| formula | symmetry | case | theory | result | experiment |
|---|---|---|---|---|---|
| NiPrSbO6 | P312, #149 | element: Ni | r2SCAN, harmonic | edge wavenumber ratio ν_high/ν_low for the first gap in the r2SCAN lattice vibration spectrum (1 in the absence of a gap) 1.04; phonon zero-point energy computed with the r2SCAN functional 72.5 meV/atom; phonon entropy at 298 K calculated with r2SCAN 162.9 J/(mol K); r2SCAN Ni-projected mean phonon frequency ⟨ω⟩ 369 cm^-1; average force constant of the Ni atoms from the r2SCAN meta-GGA 571 N/m; one-dimensional root-mean-square displacement of nickel at 0 K from r2SCAN 0.0335 Å | - |
| anhydrous beryllium sulfate (BeSO4) | R-3, #148 | - | r2SCAN+rVV10, harmonic | edge wavenumber ratio ν_high/ν_low for the first gap in the r2SCAN lattice vibration spectrum (1 in the absence of a gap) 1.38; phonon zero-point energy computed with the r2SCAN functional 111.4 meV/atom; phonon entropy at 298 K calculated with r2SCAN 75.0 J/(mol K) | BeSO4 (α, I-4): standard entropy 77.971 J/(mol K) (298.15 K) |
| Hf3SiC | Cmcm, #63 | element: C | r2SCAN, harmonic | edge wavenumber ratio ν_high/ν_low for the first gap in the r2SCAN lattice vibration spectrum (1 in the absence of a gap) 1.45; phonon zero-point energy computed with the r2SCAN functional 46.3 meV/atom; phonon entropy at 298 K calculated with r2SCAN 139.0 J/(mol K); r2SCAN C-projected mean phonon frequency ⟨ω⟩ 549 cm^-1; average force constant of the C atoms from the r2SCAN meta-GGA 217 N/m; one-dimensional root-mean-square displacement of carbon at 0 K from r2SCAN 0.052 Å | - |
| Ti2VC3 | P-3m1 | - | r2SCAN, harmonic | edge wavenumber ratio ν_high/ν_low for the first gap in the r2SCAN lattice vibration spectrum (1 in the absence of a gap) 1.16; phonon zero-point energy computed with the r2SCAN functional 82.6 meV/atom; phonon entropy at 298 K calculated with r2SCAN 78.0 J/(mol K) | - |
| Sc2GeN | P63/mmc, #194 | - | r2SCAN, harmonic | edge wavenumber ratio ν_high/ν_low for the first gap in the r2SCAN lattice vibration spectrum (1 in the absence of a gap) 1.19; phonon zero-point energy computed with the r2SCAN functional 51.5 meV/atom; phonon entropy at 298 K calculated with r2SCAN 96.0 J/(mol K) | - |
| Bi6Hf9Te16 | P-1 | element: Bi | r2SCAN+rVV10, harmonic | edge wavenumber ratio ν_high/ν_low for the first gap in the r2SCAN lattice vibration spectrum (1 in the absence of a gap) 1; phonon zero-point energy computed with the r2SCAN functional 19.4 meV/atom; phonon entropy at 298 K calculated with r2SCAN 1417 J/(mol K); r2SCAN Bi-projected mean phonon frequency ⟨ω⟩ 70 cm^-1; average force constant of the Bi atoms from the r2SCAN meta-GGA 78 N/m | - |
| PtCr2O8 | C2/m | - | r2SCAN+rVV10, harmonic | edge wavenumber ratio ν_high/ν_low for the first gap in the r2SCAN lattice vibration spectrum (1 in the absence of a gap) 1.04; phonon zero-point energy computed with the r2SCAN functional 81.3 meV/atom; phonon entropy at 298 K calculated with r2SCAN 202 J/(mol K) | - |
| bismuth trisulfide (Bi2S3) | R-3m, #166 | - | r2SCAN+rVV10, harmonic | edge wavenumber ratio ν_high/ν_low for the first gap in the r2SCAN lattice vibration spectrum (1 in the absence of a gap) 1; phonon zero-point energy computed with the r2SCAN functional 27.7 meV/atom; phonon entropy at 298 K calculated with r2SCAN 191.5 J/(mol K) | Bi2S3 (Pnma): standard entropy 200.4 J/(mol K) (298.15 K, evaluated compilation) |